Computed values

Calculations on tetragonal ZrNb2Al5 [I4/mmm] with r²SCAN yield a convex hull distance ΔE_hull of 43 meV atom⁻¹, a cohesive energy per atom of 5.02 eV/atom, a DOS(EF) of 0.39 per eV per atom, a band-structure Sommerfeld coefficient γ_band of 7.44 mJ/(mol K²) and a mass density of 5.05 g/cc.

Calculations on tetragonal BaLaIn2 [P4/mmm] with r²SCAN yield a convex hull distance ΔE_hull of 36 meV atom⁻¹, a cohesive energy per atom of 3.28 eV/atom, a DOS(EF) of 0.54 per eV per atom, a band-structure Sommerfeld coefficient γ_band of 5.08 mJ/(mol K²) and a mass density of 6.04 g/cc.

With r²SCAN, we obtain for Co2SbAs [Pmmn] a convex hull distance ΔE_hull of 64 meV atom⁻¹, a cohesive energy per atom of 3.81 eV/atom, a DOS(EF) of 0.50 per eV per atom, a band-structure Sommerfeld coefficient γ_band of 4.72 mJ/(mol K²), a mass density of 8.67 g/cc and a spin-orbit-corrected formation energy per atom of -0.094 eV/atom.

With r²SCAN, we obtain for tetragonal MnFe3 [I4/mmm] a convex hull distance ΔE_hull of 121 meV atom⁻¹, a cohesive energy per atom of 4.18 eV/atom, a DOS(EF) of 0.63 per eV per atom, a band-structure Sommerfeld coefficient γ_band of 5.96 mJ/(mol K²) and a mass density of 7.33 g/cc.

Calculations on SrWO4 [P2/c] with GGA-PBEsol yield a softest optical mode frequency at q = 0 (negative if unstable) of 71.02 cm-1, an average linear thermal expansion coefficient at 300 K of 14.48 ppm/°C, an average Grüneisen parameter at 300 K of 1.487, a Cp (300 K) of 116.76 J/(mol K) and an absolute entropy at 298.15 K of 132.72 J/(mol K). Measurements on SrWO4 (I41/a) find a linear thermal expansion coefficient of 5.86 10⁻⁶/K (in the basal plane, 303 K, quoted from Deshpande and Suryanarayana) and a heat capacity of 125.5 J/(mol K) (298 K). Measurements on SrWO4 (tetragonal, I41/a) find a standard entropy of 138 J/(mol K).

Calculations on monoclinic La6As5Te [C2/m] with r²SCAN+rVV10 yield a convex hull distance ΔE_hull of 0.0 meV atom⁻¹, a cohesive energy per atom of 5.47 eV/atom, a DOS(EF) of 0.21 per eV per atom, a band-structure Sommerfeld coefficient γ_band of 6.0 mJ/(mol K²), a mass density of 6.14 g/cc and a spin-orbit-corrected formation energy per atom of -1.872 eV/atom.

Calculations on orthorhombic ZrPd8Al2 [Immm] with r²SCAN yield a convex hull distance ΔE_hull of 55 meV atom⁻¹, a cohesive energy per atom of 4.87 eV/atom, a DOS(EF) of 0.35 per eV per atom, a band-structure Sommerfeld coefficient γ_band of 9.0 mJ/(mol K²) and a mass density of 9.71 g/cc.

Calculations on tetragonal ZrCu4Al8 [I4/mmm] with r²SCAN yield a convex hull distance ΔE_hull of 35 meV atom⁻¹, a cohesive energy per atom of 4.14 eV/atom, a DOS(EF) of 0.27 per eV per atom, a band-structure Sommerfeld coefficient γ_band of 8.2 mJ/(mol K²) and a mass density of 4.96 g/cc.

With r²SCAN, we obtain for Lu8CoIn3 [P63mc] a convex hull distance ΔE_hull of 0.0 meV atom⁻¹, a cohesive energy per atom of 4.28 eV/atom, a DOS(EF) of 0.14 per eV per atom, a band-structure Sommerfeld coefficient γ_band of 4.1 mJ/(mol K²) and a mass density of 10 g/cc.

With PET-OMat, harmonic, on a structure that the potential relaxed and DFT didn't, we obtain for monoclinic NiSc2Se5 [Cm] a MLIP ratio of the top to the bottom of the first phonon gap (1 if gapless) of 1, a vibrational zero-point energy calculated with a machine learning force field of 29.1 meV atom⁻¹ and a MLIP vibrational entropy S_vib at 298 K of 280.8 J/(mol K).

Calculations on Mg2NiTa2O8 [C2/c] with r²SCAN+U, quasi-harmonic to first order, at constant pressure, with the electrons' part, if any yield a CP (r²SCAN+U, T = 300 K) of 243 J/(mol K).

With r²SCAN, we obtain for WPd8 [I4/mmm] a convex hull distance ΔE_hull of 0.0 meV atom⁻¹, a cohesive energy per atom of 4.64 eV/atom, a DOS(EF) of 0.65 per eV per atom, a band-structure Sommerfeld coefficient γ_band of 13.86 mJ/(mol K²), a mass density of 12.86 g/cc and a spin-orbit-corrected formation energy per atom of -0.103 eV/atom.

Calculations on Mn3Ir4 [I4/mmm] with PBEsol+DMFT yield a γ of 35.406 mJ/(mol K²).

With PBEsol+DMFT, we obtain for tetragonal PbVO2H [P4/mmm] (at the lattice parameters of BaVO2H) a γ of 31.770 mJ/(mol K²).

Calculations on fcc ruthenium metal (Ru) with GGA-PBEsol yield an average linear thermal expansion coefficient at 300 K of 7.559 ppm/°C, an average Grüneisen parameter at 300 K of 2.590, a Cp (300 K) of 24.69 J/(mol K) and an absolute entropy at 298.15 K of 31.11 J/(mol K). In experiments on Ru (P63/mmc), the linear thermal expansion coefficient is 6.7 10⁻⁶/K (polycrystal, 273 to 373 K), the heat capacity is 24.1 J/(mol K) (298.15 K, evaluated compilation) and the standard entropy is 28.5 J/(mol K) (298.15 K, evaluated compilation).

Calculations on B19 TiAu [Pmma] ((100) in-plane biaxial strain of -3%, no out-of-plane cell relaxation) with PBEsol+DMFT yield a γ of 13.412 mJ/(mol K²).

Calculations on orthorhombic Mg5Rh2Pd [Pbam] with r²SCAN yield a convex hull distance ΔE_hull of 43 meV atom⁻¹, a cohesive energy per atom of 3.40 eV/atom, a DOS(EF) of 0.47 per eV per atom, a band-structure Sommerfeld coefficient γ_band of 8.80 mJ/(mol K²) and a mass density of 5.54 g/cc.

With r²SCAN, harmonic, at constant volume, we obtain for orthorhombic Ca2InN [Cmcm] a harmonic heat capacity CV at 298 K (r2SCAN) of 89.6 J/(mol K).

Calculations on tetragonal Hf2TiIn [I4/mmm] with r²SCAN yield a convex hull distance ΔE_hull of 17 meV atom⁻¹, a cohesive energy per atom of 5.12 eV/atom, a DOS(EF) of 0.66 per eV per atom, a band-structure Sommerfeld coefficient γ_band of 6.20 mJ/(mol K²), a mass density of 10.48 g/cc and a spin-orbit-corrected formation energy per atom of -0.172 eV/atom.

With r²SCAN+rVV10, we obtain for a-B0.5Mg0.4Si0.1Ox (remark: a learned potential made the glass) a vibrational entropy at 300 K of 1.68 k_B per atom and a zero-point energy per atom of 107 meV atom⁻¹.

With PBEsol+DMFT, we obtain for CoNiInSb [Pmma] (-1.5% biaxial strain in the (100) plane) a γ of 14.496 mJ/(mol K²).

With r²SCAN, we obtain for Pd2AsTe [P21/c] a convex hull distance ΔE_hull of 48 meV atom⁻¹, a cohesive energy per atom of 3.67 eV/atom, a DOS(EF) of 0.48 per eV per atom, a band-structure Sommerfeld coefficient γ_band of 4.52 mJ/(mol K²), a mass density of 8.75 g/cc and a spin-orbit-corrected formation energy per atom of -0.325 eV/atom.

With r²SCAN+rVV10, we obtain for monoclinic LiAlP2S6 [C2/c] a vibrational contribution to the entropy at 50 K of 17 J/(mol K), a vibrational contribution to the entropy at 100 K of 62 J/(mol K), a vibrational contribution to the entropy at 200 K of 158 J/(mol K), a vibrational contribution to the entropy at 298 K of 235 J/(mol K), a vibrational contribution to the entropy at 600 K of 392 J/(mol K) and a vibrational contribution to the entropy at 1000 K of 515 J/(mol K).

With r²SCAN+rVV10, we obtain for orthorhombic Ba2Mg3Bi4 [Cmce] a convex hull distance ΔE_hull of 50 meV atom⁻¹, a cohesive energy per atom of 2.99 eV/atom, a DOS(EF) of 0.24 per eV per atom, a band-structure Sommerfeld coefficient γ_band of 5.13 mJ/(mol K²), a mass density of 7.03 g/cc and a spin-orbit-corrected formation energy per atom of -0.743 eV/atom.